[DD-r²SCANH] MgAl2GeN4 (I-42m): theoretical energy gap = 5.51 eV
[HSE06] LiEuGdTe₃ (C2/m, no. 12): theoretical energy gap = 1.12 eV
[HSE06] C₁₆H₁₅FN₂Pd (C2/c, no. 15): theoretical energy gap = 3.81 eV
[r²SCAN+rVV10] La₃PSe₂ (P3̄m1, no. 164): theoretical energy gap = 0.00 eV
[r²SCAN+rVV10] MgIn₁₂Bi₇ (R3̄, no. 148): theoretical energy gap = 0.00 eV
[PBEsol+SOC] Dy₂CuGa (P4/mmm, no. 123), ε_[001] = -1.5%, uniaxial (remark: not the ground state): theoretical energy gap = 0.00 eV
[r²SCAN] PtNi3S6 (R3): theoretical energy gap = 0.00 eV
[MS-B86bl] TiTaCo₅Pt (Pmm2, no. 25): theoretical energy gap = 0.00 eV
[HSE06] MgSnSe2 (P4/nmm): theoretical energy gap = 0.52 eV
[HSE06] BaLuHO₂ (P3₂21, no. 154): theoretical energy gap = 5.25 eV
[TASK] Sr₂NH (101̄0) (R3̄m, no. 166), 5.4 Å slab: theoretical energy gap = 0.74 eV
[HSE06] CsCoScSe3 (Cmcm): theoretical energy gap = 2.11 eV
[HSE06] SmHIBr (R3m, no. 160) (remark: 4f levels left out): theoretical energy gap = 4.06 eV
[HSE06] cubic Na₂S: theoretical energy gap = 3.61 eV
[r²SCAN+rVV10] K₃Y₂ScS₆ (C2/m, no. 12): theoretical energy gap = 2.45 eV
[r²SCANh] SrTa₂O₆ (P3̄1m, no. 162): theoretical energy gap = 5.76 eV; vs measured: SrTa2O6 (phase not stated): band gap = 4.4 eV (powder)
[r²SCAN0] Cd₃PbSeTe₃ (R3m, no. 160): theoretical energy gap = 2.23 eV
[HSE06] 1T-Sc₂CCl₂ (P3̄m1, no. 164): theoretical energy gap = 1.63 eV
[HSE06] CeVI₆ (P3̄1m, no. 162): theoretical energy gap = 0.55 eV
[HSE06] Rb2HfF6 (P-3m1): theoretical energy gap = 9.61 eV
[HSE06] Ba₃Sc₃Ge₂SbO₁₄ (P321, no. 150): theoretical energy gap = 5.25 eV
[B1WC] Si₂H₇NS (Cc, no. 9): theoretical energy gap = 4.00 eV
[r²SCAN+U] Al₂Ti₃O₅ (C2/c, no. 15): theoretical energy gap = 0.15 eV
[r²SCANh] ordered MgSn₀.₅Ge₀.₅Sb₀.₀₆₂₅P₁.₉₃₇₅ (P1, no. 1): theoretical energy gap = 2.23 eV
[revPBE+D3] malayaite (CaSnSiO₅): theoretical energy gap = 3.50 eV
[an optimally tuned hybrid with spin-orbit coupling] CuCdZnAlTe4 (I-4): theoretical energy gap = 2.17 eV
[DD-RSH-CAM] LiNO₃ (R3̄c, no. 167): theoretical energy gap = 8.55 eV
[PBE0] Ba₂YInSe₅ (Cmc2₁, no. 36): theoretical energy gap = 2.76 eV; vs measured: band gap = 2.31 eV (powder, diffuse reflectance)
[PBEsol] Ta₅Nb₆Pd (001) (Immm, no. 71), 13.7 Å slab: theoretical energy gap = 0.00 eV
[HSE06] Li2SrPbO4 (I-42m): theoretical energy gap = 3.09 eV
[HSE06] FeZrBr₇ (Pc, no. 7): theoretical energy gap = 2.71 eV
[PBEsol+D3(BJ)] LiAgHgSiSe₄ (Pc, no. 7): theoretical energy gap = 0.85 eV